Compound; Symmetry; Case; Method; Remark; Result; lab value
BaCaGe; Pnma; at 600 K; DFT-r2SCAN; -; "lattice thermal conductivity 0.70 W/(m·K); isotopically pure lattice thermal conductivity 0.71 W/(m·K); phonon thermal conductivity for a grain size of 100 nm 0.58 W/(m·K); phonon thermal diffusivity 0.57 mm²/s; heat capacity at constant volume (Cv) 1.23 MJ/(m³ K); anharmonic linewidth/frequency (heat-capacity-weighted, %) 5.1"; -
D022 TaAl₃; I4/mmm; (100) in-plane biaxial strain of -1.5%, no out-of-plane cell relaxation; rSCAN; -; density of states N(E) averaged over approximately EF ± 0.2 eV 0.143 states/eV per atom; -
oxide argyrodite Li₆O(PO₄)Br; -; -; DFT-r2SCAN; -; "E above hull 0.0 meV/atom; cohesive energy Ec 4.50 eV atom⁻¹; mass density 2.73 g/cm³"; -
PrMn₂Si₂; I4/mmm; -; DFT-r2SCAN; -; "bare conduction-electron plasma energy Ep 2.45 eV; lowest bare plasma energy over all polarisations 2.23 eV; lowest-energy plasmon 15.30 eV; αs (opaque sample) 52 %; daylight transmittance of a 10 nm film 21 %; spectral width of the hyperbolic regime 0.00 eV"; -
I4/mmm Th2N2Te(102) on Pnma CsPbBr3(010); -; -; r²SCAN+rVV10 with HSE06 band edges; -; "VBO (Th₂N₂Te relative to CsPbBr₃) 0.376 eV; CBO (Th₂N₂Te relative to CsPbBr₃) 0.755 eV"; -
KCu₄Se₃; P4/mmm; -; DFT-r2SCAN; -; incompressibility 46 GPa; -
Sc₂RuSi₂; P4/mbm; 99Ru Mössbauer effect; DFT-r2SCAN; -; "Ru Mössbauer isomer shift with respect to ruthenium metal -0.29 mm/s; Ru Mössbauer quadrupole coupling constant e²qQ 0.63 mm/s; EFG Vzz (Ru) 8.11 ×10²¹ V/m²; asymmetry parameter of the electric field gradient at Ru 0.00"; -
Ga₄P₃As; P222₁; neutral vacancy on the Ga sublattice (next to 2 As and 2 P), 32 atoms/cell; DFT-HSE06; -; "computed largest gap near EF 1.503 eV; computed energy of the lowest unoccupied state relative to the highest occupied state 0.000 eV"; GaP0.75As0.25 (alloy, F-43m): band gap = 2.12 eV (300 K, indirect, single-crystal epitaxial film, optical measurement)
PdInSn; P42/mmc; -; HISS; -; density of states N(E) averaged over approximately EF ± 0.2 eV 0.278 states/eV per atom; -
BaRh₃Pb₂; P6/mmm; -; DFT-HSE06; -; ΔHf -0.4 eV atom⁻¹; -
Ca₂TiVO₆; P2₁/m; -; r²SCAN+U; -; "hole effective mass mh* at 7° to the [101̄] axis 3.1 mₑ; hole effective mass along b 7.0 mₑ; hole effective mass mh* at 6° to the [101] axis 31 mₑ"; -
SrBi; P4/mmm; -; r²SCAN+rVV10; -; "reflectance at 450 nm 25 %; reflectance at 550 nm 48 %; reflectance at 633 nm 52 %; reflectance at 650 nm 52 %"; -
KCuPu₂Cl₈; P1̄; -; r²SCAN+rVV10; -; ΔHf -2.1 eV atom⁻¹; -
Sr₂Al₇Si; P4̄m2; -; DFT-r2SCAN; metallic, and in good metals electrons carry most of the heat; "κe at 300 K (Wiedemann–Franz, PBEsol) 23 W/(m·K); K/G 1.80; longitudinal wave speed cL 5.86 km s⁻¹; transverse wave speed cT 3.31 km s⁻¹; average elastic wave velocity vm 3.68 km s⁻¹; ΘD 391 K; minimum phonon thermal conductivity 0.88 W/(m·K)"; -
rock-salt CdS; Fm3̄m; -; HSEsol; -; atomic volume 20 Å³ per atom; CdS (F-43m): volume = 24.81 Å³/atom (diffraction)
CrAlF₆; R3̄; Cd dopant on an Al site, sublattice concentration 1/4; DFT-HSE06; -; "computed largest gap near EF 4.202 eV; computed energy of the lowest unoccupied state relative to the highest occupied state 0.000 eV; net magnetic moment of the simulation cell (spin only) 11 μB; largest local magnetic moment (spin contribution) 2.577 μB"; -